Simulation summary

r2SCAN+rVV10 gives the Fm3̄m MgO (100)/R3̄m KDyS₂ (101̄4) interface a work of separation per unit area of 0.358 J/m², a shortest film–substrate distance of 2.84 Å and an interface dipole of 0.311 eV.
r²SCAN predicts that monoclinic BaGaO₅Sb (C2/c) has a closest Ga–O contact distance of 1.85 Å, a closest Sb–O contact distance of 1.95 Å and a closest Ba–O contact distance of 2.61 Å.
r²SCAN predicts that rhombohedral LuN₂Ti (R3̄m) has an E_f of -1.94 eV per atom.
r2SCAN+U predicts that monoclinic As₂BaCrO₈ (C2/m) (temperature: 600 K) has a size of cubic forces relative to harmonic forces in per cent for classical thermal motion of 22, a percentage share of four-phonon interactions in the scattering of heat-conducting phonons of 27 and a percentage of κ_lat carried by phonon coherences of 33.
r2SCAN+U gives monoclinic Cl₆Cs₂KPu (P2₁/c) a width of the fully spin-polarized energy window below the VBM of 1.99 eV and a CBM offset between the two spin channels of 1.68 eV.
r²SCAN gives orthorhombic AsPS₂Zr₂ (Imm2) a bulk modulus B0 of 114 GPa.
r²SCAN predicts that the (112̄0) face of rhombohedral AlAsSZn (R3m) (3.9-Å-thick slab) has a surface EA of 3.10 eV.
HSE06 with spin–orbit coupling gives the junction between In₀.₈₇₅Ga₀.₁₂₅P and In₀.₁₂₅Ga₀.₈₇₅P, pseudomorphic on AlAs(001) a conduction band offset of the second layer with respect to the first layer of 0.246 eV, a valence band offset of the first layer with respect to the second layer of -0.0304 eV, a theoretical bandgap of the first layer of 1.49 eV and a theoretical bandgap of the second layer of 1.70 eV.
rVV10 predicts that HfTi2S6 (P-31m) (-0.5% biaxial strain in the (0001) plane) (remark: without LO-TO splitting) has a highest Γ-point phonon frequency of 334 cm^-1.
r²SCAN predicts that tetragonal BaGa₂MgRh (P4/mmm) has a modulus of elasticity in shear of 38.4 GPa, an E of 96.3 GPa, a Poisson's ratio (μ) of 0.26, a mass per unit volume of 5.70 g/cm³, a bulk modulus B of 65.2 GPa and a universal elastic anisotropy index of 1.8.
r²SCAN predicts that monoclinic PdSc₂Si₃ (Cm) has a main component Vzz of the EFG tensor at Pd of 4.35 ×10²¹ V/m², an EFG asymmetry parameter η at the Pd site of 0.42, an abs(CQ) for Pd of 69.4 MHz and a highest nuclear quadrupole resonance frequency of palladium of 20.2 MHz.
PET-MAD, harmonic, on a structure that the potential relaxed and DFT didn't gives Cu5ScO4 (Pmma) a frequency of the softest zone-centre optic mode with a machine-learning interatomic potential (negative when imaginary) of 11 cm^-1, a highest Γ-point phonon frequency without LO-TO splitting (machine-learning potential) of 755 cm^-1, a lowest phonon frequency at cell-doubling wavevectors from a machine-learning potential (negative if imaginary) of 5 cm^-1, a wavenumber of the largest imaginary mode from a machine-learned force field (written as negative, 0 if absent) of 0 cm^-1, an upper limit of the phonon spectrum predicted by an ML potential of 755 cm^-1 and a ⟨ωph⟩ (ML potential) of 295 cm^-1.
r²SCAN gives tetragonal Ag₂Ba₂Sr (P4/mbm) a bulk modulus B0 of 21 GPa.
r²SCAN gives tetragonal AlB₂Ta₅ (I4/mcm) a modulus of elasticity in shear of 155 GPa, an E of 380 GPa, a Poisson's ratio (μ) of 0.22, a mass per unit volume of 13.7 g/cm³, a bulk modulus B of 229 GPa and a universal elastic anisotropy index of 0.04.
r2SCAN+rVV10 and r2SCAN gives monoclinic BeCN₂ (Cm) a position of the strongest Raman peak of 948 cm^-1, an area percentage of the strongest Raman peak of 25, a scattering efficiency of the strongest Raman-active phonon of 97 ×10⁻⁹ per cm per sr, a total Raman scattering efficiency of 390 ×10⁻⁹ per cm per sr and an isotropic average of the electronic dielectric tensor of 4.09.
r²SCAN predicts that WC-type ruthenium monoboride has a bulk modulus B0 of 326 GPa. Experiment gives RuB (P-6m2) a bulk modulus of 261 GPa (powder).